Computed values

revPBE+D3(BJ) run on sphalerite-type cadmium selenide finished: volume = 28.9 Å³/atom; vs measured: CdSe (P63mc): volume = 28.05 Å³/atom (diffraction)
PBE0@PBE run on SnGeSi2O8 (Immm), -1% uniaxial strain along [100] finished: calculated smallest direct gap = 5.344 eV
DFT (r2SCAN) run on Ba2H5Pd (I4mm, #107) finished: energy of formation = -0.53 eV/atom
DFT (r2SCAN) run on BCa2Re2Si2 (I4/mmm, #139) finished: energy above competing phases = 78 meV/atom
DFT (PBEsol) run on BeS2SeZn2 (P3m1, #156), +1.5% equibiaxial strain in (0001) finished: energy relative to the unstrained cell = 3.649 meV/atom, mean in-plane stress, positive in tension = 2.197 GPa
r²SCAN+rVV10 run on platinum diselenide (P63mc, #186) finished: hole mass in the heaviest direction = 1.58 mₑ, holes' distance to the next band at their edge = 0.87 eV, electrons' least distance to the next band, among the states near their edge = 1.09 eV, holes' least distance to the next band, among the states near their edge = 0.56 eV, complexity factor of the holes = 2.7
r²SCAN+D4 run on gold(I) chloride (I41/amd, #141) finished: density = 7.75 g/cm³, energy above competing phases = -5 meV/atom; vs measured: density = 7.6 g/cm³
DFT (r2SCAN) run on zinc gallate (Imma, #74) (remark: or more) finished: hole mass in the heaviest direction = 50 mₑ
r²SCAN+U run on O7P2V2 (C2/m, #12) finished: density = 3.71 g/cm³, energy above competing phases = 23 meV/atom
DFT (r2SCAN) run on AlDy2Ge2 (P4/mbm, #127) finished: volume = 20.8 Å³/atom; vs measured: volume = 21.14 Å³/atom (295 K, diffraction)
r²SCAN+rVV10 run on AgF6Li (P-31c, #163) finished: energy of formation = -1.45 eV/atom
vdW-DF-C09 run on α-diplatinum silicide finished: density of states within about 0.2 eV of the Fermi level = 0.244 states/eV per atom, mean Fermi velocity = 10.84 10⁵ m/s
DFT (PBEsol) run on wurtzite silver iodide finished: lowest optical phonon at the zone centre (negative if imaginary) = 20.49 cm⁻¹
r²SCAN+rVV10 run on lead bromochloride (P4/nmm, #129) finished: density = 5.88 g/cm³, energy above competing phases = 67 meV/atom, cohesive energy = 3.18 eV/atom
r²SCAN+rVV10, for the best-conducting or the mean polarisation run on Hg4TaCl6 (Ama2) finished: energy of the lowest plasmon for the best-conducting or the mean polarisation = 2.18 eV
PBE+D3 run on rock-salt boron phosphide finished: volume = 9.9 Å³/atom; vs measured: BP (F-43m): volume = 11.77 Å³/atom (diffraction)